Within DFT (r2SCAN), SrMg6Zn3 (P21/m, no. 11) is found to have an EFG tensor eigenvalue V_zz for Sr of 3.17 ×10²¹ V/m², an EFG asymmetry parameter η at the Sr site of 0.93, an absolute value of the nuclear quadrupole coupling constant of strontium of 23.4 MHz and a position of the highest-frequency peak in the strontium NQR spectrum of 3.61 MHz.
Within HSE06 + spin-orbit coupling, valence-band holes in Pt2SeS (P-4m2, no. 115) is found to have a peak τ-scaled power factor σS²/τ at 300 K of 32 ×10¹⁰ W/(m K² s), a peak τ-scaled power factor σS²/τ at 600 K of 76 ×10¹⁰ W/(m K² s) and a peak τ-scaled power factor σS²/τ at 900 K of 110 ×10¹⁰ W/(m K² s).
Within DFT (r2SCAN), Cu2In2Se3S (C2, no. 5) is found to have an n-type DOS effective mass of 0.045 mₑ, a CB effective density of states at 300 K of 2.4e+17 cm^-3, a splitting between the lowest and second-lowest conduction bands of 1.87 eV, an effective mass of holes of 0.88 mₑ, a m*_DOS,h of 1.5 mₑ and an effective density of states in the valence band at 300 K of 4.7e+19 cm^-3.
Hf0.81Si0.19O1.085N0.61 glass was studied in r2SCAN+rVV10 (remark: a learned potential made the glass), where its density equals 8.600 g/cm³, its E-modulus equals 155.753 GPa, its cation coordination number (mean) equals 5.662, its average nearest-neighbor bond length equals 2.069 Å and its formation energy relative to the pure elements equals -2.811 eV per atom.
CsPdSe (P21/c, no. 14) was studied in r2SCANh, where its calculated band gap equals 0.8 eV.
BaCuGe (P-6m2, no. 187) was studied in mBEEF, where its N(E) within ~0.2 eV of E_F equals 0.656 states/eV per atom and its average Fermi velocity equals 4.187 10⁵ m/s.
Ga on Ti's site in baddeleyite-type TiO2 (P21/c) was studied in r2SCAN with HSE06 band edges, where its (+/0) CTL above the VBM equals 0.40 eV, its (+/0) CTL below the CBM equals 3.44 eV, its (0/-) CTL above the VBM equals 0.44 eV and its (0/-) CTL below the CBM equals 3.40 eV.
Y3TiNi8 (R3m, no. 160) was studied in DFT (r2SCAN), where its C11 equals 211 GPa, its C12 equals 105 GPa, its C13 equals 95.8 GPa, its C33 equals 231 GPa, its C44 equals 49.7 GPa and its C14 equals -4.2 GPa.
Within r2SCAN+rVV10, C12H14CuN4O5 (C2) is found to have a band gap pressure coefficient of 19.9 meV/GPa, a calculated dE_g/d ln V of -0.55 eV and a hydrostatic bulk modulus of 27.8 GPa.
calcite-type scandium borate (R-3c, no. 167) (absolute temperature 600 K) was studied in DFT (r2SCAN), where its single-grain lattice thermal conductivity κ_l (a axis, 100 nm grain) equals 7.2 W/mK, its lattice thermal conductivity along the b axis within a single 100 nm grain equals 7.2 W/mK and its grain-interior phonon thermal conductivity parallel to c at 100 nm grain size equals 6.3 W/mK.
ScFe4In (F-43m, no. 216) was studied in DFT (r2SCAN), where its imaginary dielectric function ε_2 (interband only) at 0.5 eV equals 139, its imaginary dielectric function ε_2 (interband only) at 0.75 eV equals 77, its imaginary dielectric function ε_2 (interband only) at 1 eV equals 34, its imaginary dielectric function ε_2 (interband only) at 1.25 eV equals 20, its imaginary dielectric function ε_2 (interband only) at 1.5 eV equals 23 and its imaginary dielectric function ε_2 (interband only) at 2 eV equals 17.
A sheet of Sc2BiSbTe6 (Pm) (1 layer) was studied in HSE06+D3, where its mean nearest-neighbour distance equals 2.926 Å, its out-of-plane distance between the outermost atoms equals 7.127 Å, its unit-cell edge length a equals 4.226 Å and its lattice constant b equals 7.320 Å.
Within Stillinger-Weber (force field), Zn2Cd4SeTe5 (P3m1, no. 156) (biaxially strained by +1.5% in the (0001) plane) (remark: without LO-TO splitting) is found to have a highest-frequency Γ mode without LO–TO splitting of 282 1/cm.
Cs2Sb (Pnma, no. 62) was studied in r2SCAN + spin-orbit coupling, where its r²SCAN bandgap including SOC equals 0.58 eV.
Within r2SCAN+U, Li8Mn2Pd2O11 (P1, no. 1) is found to have a total magnetic moment per atom of 0.3 μB per atom.
Within DFT (r2SCAN), BaCu2Sn2 (I4/mmm, no. 139) is found to have an average volume of barium atoms by Bader partitioning of 26.8 Å^3, an average volume of copper atoms by Bader partitioning of 18.1 Å^3 and an average volume of tin atoms by Bader partitioning of 28.3 Å^3.
Within DFT (r2SCAN), KB21H18 (C2) (remark: signs depend on the cell's orientation) is found to have a second-order NLO tensor element d14 of 0.16 pm/V, a second-order NLO tensor element d22 of -0.05 pm/V, a second-order NLO tensor element d23 of -0.04 pm/V and a second-order NLO tensor element d16 of 0.04 pm/V.
Ti4InGa5 (P4/m, no. 83) was studied in DFT (r2SCAN), where its density of states at the Fermi level equals 0.54 per eV per atom.
Within r2SCAN+rVV10, Na3Bi2UTe6 (C2/m, no. 12) is found to have a largest sphere-integrated spin magnetic moment of 2.81 μB.
Within DFT (r2SCAN), Sc4PtAg2In (R-3m, no. 166) is found to have a C11 of 148 GPa, a C12 of 81.0 GPa, a C13 of 57.3 GPa, a C33 of 179 GPa, a C44 of 32.4 GPa and a C14 of -10.1 GPa.
Within HSE06 + spin-orbit coupling, electrons in Ag2CdGeTe4 (I-4) is found to have a maximum power factor per unit relaxation time (PF/τ) for Seebeck magnitudes ≥ 100 μV/K at 300 K of 3.2 ×10¹⁰ W/(m K² s).
Within hybrid DFT (HSE06), MgCdRh8Zn4Si2 (I4/mmm, no. 139) is found to have a volume of 14 Å3/atom.
Within DFT (r2SCAN), Mg2NiSi2 (C2/m) is found to have a plasma frequency of 4.77 eV, a root-mean-square Fermi velocity of 6.93 ×10⁵ m/s, a product of resistivity and mean free path of 15.8 ×10⁻¹⁶ Ω m², a smallest principal plasma frequency of 3.84 eV, a maximum plasma frequency of 5.65 eV and a resistivity scaling figure of merit ρλ for the best axis of 11.6 ×10⁻¹⁶ Ω m².
orthorhombic holmium orthoferrite was studied in B3LYP (remark: 4f moments left out), where its Fe spin moment equals 3.92 μB. Experiment gives it an ordered moment of 4.6 μB (for Fe, neutron diffraction).